Q: What does DFT (r2SCAN) give for Zr₄RuRh₃ (I4/mmm)?
A: The d_NN(Zr–Rh) is 2.80 Å and the d_NN(Zr–Ru) is 2.83 Å.

Q: What does r²SCAN+rVV10 give for a v_Te⁰ center in Hg₄ZnTe₅ (R3m) (site 3a at 0 0 0.95, Te-rich) (remark: ends as Hg on Te's site beside a vacancy of Hg)?
A: The unrelaxed defect formation energy is 3.03 eV.

Q: What does r²SCAN+rVV10 give for a-B₂₁H₂₇N₁₆Si₃₆ (mass density 2.413 g cm⁻³) (remark: a learned potential made the glass)?
A: The Cahill-Pohl lower limit to the thermal conductivity at 300 K is 1.5 W/mK, the Cahill–Pohl κ_min in the high-temperature limit is 2.1 W/mK, the longitudinal sound velocity is 8.50 km/s and the v_T is 4.77 km/s.

Task: estimate the r²SCAN + SOC result for ZrCo₂Ga₃ (P6/mmm).
Answer: MAE per unit volume 0.12 MJ/m³ and magnetic anisotropy energy (MAE) 0.032 meV per magnetic atom

Task: estimate the DFT (r2SCAN) result for Nb₁₆F (P4/mmm) (no spin).
Answer: ρ 8.34 g cm⁻³, E_coh per atom 6.23 eV atom⁻¹ and electronic DOS g(E_F) 1.057 per eV per atom

Q: What does DFT (r2SCAN) give for BiAm₃Sn₄O₁₄ (R-3m)?
A: The number of 5f electrons per americium atom in filled states is 6.2, the centre of gravity of the occupied Am 5f states with respect to the top of the valence band is -0.91 eV, the number of 5s electrons per tin atom in filled states is 0.6, the centre of gravity of the occupied Sn 5s states with respect to the top of the valence band is -8.17 eV, the number of 5p electrons per tin atom in filled states is 0.9 and the centre of gravity of the occupied Sn 5p states with respect to the top of the valence band is -5.69 eV.

Task: estimate the r²SCAN+rVV10 result for Ba₂Rh₂GeSi (P4mm).
Answer: Fermi velocity v_F (rms) 3.95 ×10⁵ m/s and plasma frequency along the direction where it is highest 2.82 eV

Q: What does r²SCAN+rVV10 give for AlInAs₂ (112) (P-4m2) [zincblende (110)] with a ZnSnAs₂ (110) (I-42d) overlayer, fit 2?
A: The separation work is 1.60 J/m2, the minimum atom–atom separation across the interface is 2.44 Å and the interface dipole is 0.06 eV.

Q: What does DFT (r2SCAN) give for the (010) facet of BiV₃O₉ (C222₁) (outermost layer 2 O, subsurface 2 V, from the bulk band edges)?
A: The E_vac − E_CBM is 6.20 eV.

Q: What does DFT (r2SCAN) give for Ho₂CF₂ (P-3m1)?
A: The ε(0) is 26.1.

Q: What does DFT (r2SCAN) give for Cu₁₀Sn₃ (P6₃/m)?
A: The avg. Bader charge (Cu) is -0.08 e and the avg. Bader charge (Sn) is 0.26 e.

Q: What does r²SCAN+rVV10 give for Ge₂SbTe₄ (C2/m)?
A: The number of 5s electrons per tellurium atom in filled states is 1.8, the E_F-referenced center of mass of the occupied Te 5s partial DOS is -11.14 eV, the number of 5p electrons per tellurium atom in filled states is 4.2 and the E_F-referenced center of mass of the occupied Te 5p partial DOS is -2.67 eV.

Task: estimate the HSE12 result for SrCaMg4Si2Sn2 (Amm2).
Answer: atomic volume 24.7 Å³ per atom

Q: What does r²SCAN+U give for CrTaO₄ (I4₁md)?
A: The logarithmic derivative of the magnetic moment with respect to volume is 0.23 and the bulk modulus is 232 GPa.
Experimentally, CrTaO4 (alloy, P42/mnm) has a bulk modulus of 181 GPa.

Q: What does r²SCAN+rVV10 give for Ba₂AgO₂Cl (R-3m)?
A: The conduction-band effective mass is 1.20 m_0.

Q: What does r²SCAN+rVV10 give for Rb₃TlCl₆ (P2₁/c)?
A: The centre of gravity of the occupied Cl 3p states with respect to the top of the valence band is -0.91 eV.

Q: What does DFT (r2SCAN) give for the (110) surface of rock-salt GeS (Fm-3m) (remark: perhaps lowered by a distortion)?
A: The specific surface energy is 0.12 J/m2.

Q: What does DFT (PBEsol) give for NaIrS₂ (P-3m1) (remark: doubtful)?
A: The ε(0) is 12.3.

Task: estimate the r²SCAN with HSE06 band edges result for Li vacancy in Li2W2O7 (P-1) (site 2i at 0.31 0.24 0.4).
Answer: unpaired-electron count n_unp at a net charge of +1 0.00, unpaired-electron count n_unp at a net charge of 0 1 and unpaired-electron count n_unp at a net charge of -1 0.00

Task: estimate the r²SCAN+rVV10 shifted to the HSE06 gap result for C₈H₇ClN₂ (C2/c).
Answer: principal refractive index at 589 nm (axis inclined 31° to c) 1.60, refractive index along the b axis at 589 nm 1.84 and 589 nm refractive index along an indicatrix axis inclined at 20° to a 1.98

Task: estimate the DFT (r2SCAN) result for RhPd2In3 (P4/mmm).
Answer: spectral reflectance R(λ) at 450 nm 39 %, spectral reflectance R(λ) at 550 nm 41 %, spectral reflectance R(λ) at 633 nm 51 % and spectral reflectance R(λ) at 650 nm 53 %

Q: What does DFT (r2SCAN) give for RbFe2S3 (Cmcm)?
A: The specific heat at constant volume at 298 K is 0.463 J g⁻¹ K⁻¹.

Q: What does DFT (r2SCAN) give for BaAgF4 (I4/mcm)?
A: The V_zz at the Ag nucleus is -6.57 ×10²¹ V/m², the EFG asymmetry parameter η at the Ag site is 0.33, the V_zz at the Ba nucleus is 4.60 ×10²¹ V/m², the EFG asymmetry parameter η at the Ba site is 0.00, the abs(C_Q) for Ba is 26.3 MHz and the highest Ba NQR frequency is 13.1 MHz.

Task: estimate the DFT (r2SCAN) result for LaNi5Ge2 (Immm).
Answer: K_0 143 GPa